Calculated properties

GGA-PBEsol predicts that Pb2Ge3 (C2/m, No. 12) (constrained to the Sn2Ge3 lattice) has a density of states within about 0.2 eV of the Fermi energy of 0.139 states/eV per atom. WC gives a (110) slab of ordered TaW0.5Mo0.5 (P4/mmm, No. 123) (film thickness 6.8 Å) a density of states within about 0.2 eV of the Fermi energy of 1.024 states/eV per atom. v2-sregTM gives Cr3Rh4 (I4/mmm) (+1.5% biaxial strain in the (001) plane) a density of states within about 0.2 eV of the Fermi energy of 1.052 states/eV per atom. vdW-DF-cx gives MgLaCuAu (R3m, No. 160) a density of states within about 0.2 eV of the Fermi energy of 0.665 states/eV per atom and an average vF of 4.925 10⁵ m/s. MS-B86bl gives ScVB4 (P6/mmm, No. 191) a density of states within about 0.2 eV of the Fermi energy of 0.205 states/eV per atom. HSE06 hybrid DFT gives a (100) slab of NbPd (C2/m, No. 12) (film thickness 13.6 Å) a density of states within about 0.2 eV of the Fermi energy of 0.660 states/eV per atom. r2SCAN meta-GGA gives VTaNb (I4mm, No. 107) a density of states within about 0.2 eV of the Fermi energy of 1.494 states/eV per atom, an average vF of 4.031 10⁵ m/s, a polarization-averaged intraband plasma energy of 7.037 eV, a basal-plane Drude plasma energy ħω_p of 7.502 eV, a Drude plasma energy ħω_p along the c axis of 5.999 eV and a direction-averaged ρλ of 4.885 10⁻¹⁶ Ω m². M11-L predicts that Zr2P2Te (Immm, No. 71) has a density of states within about 0.2 eV of the Fermi energy of 0.063 states/eV per atom. HSE12s gives ZrRh (Pnma, No. 62) a density of states within about 0.2 eV of the Fermi energy of 0.321 states/eV per atom. HSE06 hybrid DFT predicts that a (110) slab of Sc2ZnN (Cmcm, No. 63) (film thickness 9.3 Å) has a density of states within about 0.2 eV of the Fermi energy of 0.504 states/eV per atom. PBEsol+SOC predicts that Ni2PdAl (P4/mmm) (on the lattice of PdPt2Al) has a density of states within about 0.2 eV of the Fermi energy of 1.012 states/eV per atom, a maximum spin magnetic moment on a single atom of 0.335 Bohr magnetons and a maximum absolute m_orb over all atomic sites of 0.033 Bohr magnetons. HSEsol predicts that WPdSi2 (P4/mmm, No. 123) has a density of states within about 0.2 eV of the Fermi energy of 0.360 states/eV per atom and an average vF of 5.032 10⁵ m/s. HSEsol gives Ta2CrIr (P4/mmm) (at 8 GPa) a density of states within about 0.2 eV of the Fermi energy of 0.447 states/eV per atom and an average vF of 4.545 10⁵ m/s. v2-sregTM predicts that HfGaAl (Pmma, No. 51) has a density of states within about 0.2 eV of the Fermi energy of 0.422 states/eV per atom. MS2 predicts that Nb6Cr2Sn (Imm2) (-1.5% biaxial strain in the (001) plane) has a density of states within about 0.2 eV of the Fermi energy of 0.994 states/eV per atom. r2SCAN meta-GGA predicts that BaAuIn2Ge (I4mm, No. 107) has a density of states within about 0.2 eV of the Fermi energy of 0.290 states/eV per atom. GGA-PBEsol predicts that V2B3 (Cmcm, No. 63) (uniaxial strain ∥ [100]: +2%) has a density of states within about 0.2 eV of the Fermi energy of 0.400 states/eV per atom, a ΔE vs. the undeformed cell of 4.626 meV atom⁻¹ and a longitudinal stress in uniaxial tension (+) or compression (−) of 8.899 GPa. r2SCAN meta-GGA gives AlB2-type chromium diboride (+1.5% shear deformation between [1-100] and [11-20]) a density of states within about 0.2 eV of the Fermi energy of 0.399 states/eV per atom, an average vF of 3.215 10⁵ m/s, a near-EF spin polarization of 68.09 %, a maximum spin magnetic moment on a single atom of 2.075 Bohr magnetons, a ΔE vs. the undeformed cell of 1.336 meV atom⁻¹ and a τ of 3.583 GPa. In the lab, unstrained CrB2 (hexagonal C32 (AlB2-type), P6/mmm) shows an ordered moment of 0.5 μB (single crystal, for Cr, neutron scattering). HISS+SOC gives Hf2Pd3Au4 (C2/m, No. 12) a density of states within about 0.2 eV of the Fermi energy of 0.229 states/eV per atom. rev-vdW-DF2 gives SrPt2SiAl (I-4m2, No. 119) a density of states within about 0.2 eV of the Fermi energy of 0.472 states/eV per atom. HSE06 hybrid DFT gives beta-iron monoboride (Pnma, No. 62) a density of states within about 0.2 eV of the Fermi energy of 0.194 states/eV per atom, a near-EF spin polarization of -32.00 % and a maximum spin magnetic moment on a single atom of 3.063 Bohr magnetons. Experiment gives FeB (Pnma) an ordered moment of 1.1 μB (for Fe, 4 K, magnetisation). DFT-LDA gives NiAg2Sn2 (P-6m2, No. 187) (constrained to the NiCu2Sn2 lattice) a density of states within about 0.2 eV of the Fermi energy of 0.259 states/eV per atom. DFT-LDA predicts that LaPdAuZn (R3m, No. 160) has a density of states within about 0.2 eV of the Fermi energy of 0.480 states/eV per atom and an average vF of 5.770 10⁵ m/s. HSE12 gives α-TiPd (ε_biax = -1.2% in the (100) plane) a density of states within about 0.2 eV of the Fermi energy of 0.724 states/eV per atom, an average vF of 4.541 10⁵ m/s, a ΔE vs. the undeformed cell of 3.333 meV atom⁻¹ and an average in-plane normal stress (+ tensile, − compressive) of -2.623 GPa. GGA-PBEsol predicts that a (11-20) thin film of LaScP2 (slab thickness of about 12 Å, indexed in the ordered cell, La atoms nearest the surface replaced with Lu) has a density of states within about 0.2 eV of the Fermi energy of 0.392 states/eV per atom. r2SCAN meta-GGA gives a (110) slab of V4MoPt5 (P4/mmm, No. 123) (film thickness 7.6 Å) a density of states within about 0.2 eV of the Fermi energy of 1.083 states/eV per atom. r2SCAN meta-GGA predicts that SrNiZn2 (R3m, No. 160) (constrained to the SrNiCu2 lattice) has a density of states within about 0.2 eV of the Fermi energy of 0.501 states/eV per atom and an average vF of 5.769 10⁵ m/s. LDA (VWN) predicts that AgPtNiZn (I-4m2, No. 119) (constrained to the MgPtNiZn lattice) has a density of states within about 0.2 eV of the Fermi energy of 0.514 states/eV per atom, an average vF of 5.266 10⁵ m/s and a maximum spin magnetic moment on a single atom of 0.000 Bohr magnetons. optB88-vdW predicts that B2 IrAl (Pm-3m) has a density of states within about 0.2 eV of the Fermi energy of 0.387 states/eV per atom. HSE06 hybrid DFT gives a (0001) slab of Ag3Zn3Al (P63/m, No. 176) (film thickness 4.4 Å) (remark: doubtful) a density of states within about 0.2 eV of the Fermi energy of 0.457 states/eV per atom. r2SCAN meta-GGA gives Pd4PtAg4 (I4/mmm, No. 139) (uniaxial strain ∥ [001]: -2%) a density of states within about 0.2 eV of the Fermi energy of 0.451 states/eV per atom, a ΔE vs. the undeformed cell of 1.111 meV atom⁻¹ and a longitudinal stress in uniaxial tension (+) or compression (−) of -1.196 GPa. r2SCAN meta-GGA gives a (100) slab of AgNbSe3 (Cmcm, No. 63) (film thickness 5.2 Å) a density of states within about 0.2 eV of the Fermi energy of 0.505 states/eV per atom.